The first ionisation energy of the gadolinium atom is 6.15 eV.

The first ionisation energy of lanthanum is 5.58 eV.

Oxygen's first ionisation energy is 13.62 eV.

Rhenium has a first ionisation energy of 7.83 eV.

Tables give the first ionisation energy of cobalt as 7.88 eV.

In the gas phase, technetium has a first ionisation energy of 7.12 eV as a free atom.

Tables give the first ionisation energy of erbium as 6.11 eV.

Tables give the first ionisation energy of gold as 9.23 eV.

What is the first ionisation energy of Cm? It is 5.99 eV.

The first ionisation energy of terbium is 5.86 eV.